DFT results

Formula, Space group, Case, Functional, Result, expt.
Heusler TiNi₂Sn, -, at 8 gigapascals, GGA-PBEsol, lowest ω_opt(Γ) (< 0 if imaginary) 135.1 1/cm; isotropically averaged linear thermal expansion coefficient (TEC) at 300 K 12.42 ×10⁻⁶ K⁻¹; mode-averaged Grüneisen parameter at T = 300 K 2.611; isobaric heat capacity at 300 K 98.20 J/(mol K); third-law entropy at 298.15 K 139.84 J/(mol K), "TiNi2Sn (cubic full Heusler, Fm-3m) at ambient pressure: linear thermal expansion coefficient 13.3 10⁻⁶/K (295 K, dilatometry)"
Cu1 Lu1 Si1, "P6̄m2, #187", -, "r2SCAN, harmonic, at constant volume", harmonic heat capacity C_V at 298 K (r2SCAN) 69.3 J/(mol K), -
Tl2CdSnSe4, I-42m, -, "r2SCAN+rVV10, harmonic", "upper bound over lower bound of the lowest forbidden phonon frequency range (DFT-r2SCAN, 1 if there is none) 1.13; zero-point vibrational energy (ZPVE) from the r2SCAN meta-GGA 19.0 meV/atom; vibrational entropy S_vib at 298 K (r2SCAN) 392.0 J/(mol K)", -
LiBaSrAu, Pmmn, -, "PET-OMAD, harmonic, at constant volume, on a structure that the potential relaxed and DFT didn't", harmonic heat capacity at 298 K by a learned potential 96.0 J/(mol K), -
Na4 Ni9 O16 Zn3, "P1̄, #2", -, "r2SCAN, harmonic", "upper bound over lower bound of the lowest forbidden phonon frequency range (DFT-r2SCAN, 1 if there is none) 1; zero-point vibrational energy (ZPVE) from the r2SCAN meta-GGA 61.4 meV/atom; vibrational entropy S_vib at 298 K (r2SCAN) 602 J/(mol K)", -
InAlAsSb, P3m1, -, GGA-PBEsol, lowest ω_opt(Γ) (< 0 if imaginary) 40.29 1/cm; isotropically averaged linear thermal expansion coefficient (TEC) at 300 K 4.236 ×10⁻⁶ K⁻¹; α_⊥c(300 K) 4.236 ×10⁻⁶ K⁻¹; linear expansion coefficient α_∥c at 300 K 4.237 ×10⁻⁶ K⁻¹; mode-averaged Grüneisen parameter at T = 300 K 0.513; isobaric heat capacity at 300 K 93.20 J/(mol K), -
LiBe2As2, P-3m1, -, "PBEsol, harmonic, at constant volume", "constant-volume heat capacity at 298 K (PBEsol, harmonic approximation) 104.5 J/(mol K)", -
D022 tantalum trialuminide (TaAl3), -, -, GGA-PBEsol, lowest ω_opt(Γ) (< 0 if imaginary) 162.7 1/cm; isotropically averaged linear thermal expansion coefficient (TEC) at 300 K 8.770 ×10⁻⁶ K⁻¹; α_⊥c(300 K) 8.380 ×10⁻⁶ K⁻¹; linear expansion coefficient α_∥c at 300 K 9.550 ×10⁻⁶ K⁻¹; mode-averaged Grüneisen parameter at T = 300 K 1.560; isobaric heat capacity at 300 K 89.28 J/(mol K), linear thermal expansion coefficient 11.7 10⁻⁶/K
nickeline (nickel monoarsenide) (NiAs), "P6₃/mmc, #194", -, GGA-PBEsol, third-law entropy at 298.15 K 66.62 J/(mol K), "standard entropy 45.38 J/(mol K) (single crystal, 298.15 K)"
Pt6 Sn1 Zn1, "Fm3̄m, #225", -, PET-OMAD-S (machine-learned potential), isotropically averaged linear thermal expansion coefficient (TEC) at 300 K 12.45 ×10⁻⁶ K⁻¹; mode-averaged Grüneisen parameter at T = 300 K 3.160; isobaric heat capacity at 300 K 200.40 J/(mol K); third-law entropy at 298.15 K 325.12 J/(mol K), -
Ni2 Si2 Zr1, "Fmmm, #69", -, GGA-PBEsol, isotropically averaged linear thermal expansion coefficient (TEC) at 300 K 8.342 ×10⁻⁶ K⁻¹; mode-averaged Grüneisen parameter at T = 300 K 1.698; isobaric heat capacity at 300 K 111.45 J/(mol K); third-law entropy at 298.15 K 122.15 J/(mol K), -
wurtzite cuprous iodide (CuI), -, -, PET-OMAD-S (machine-learned potential), third-law entropy at 298.15 K 89.52 J/(mol K), CuI (F-43m): standard entropy 96.7 J/(mol K) (298 K)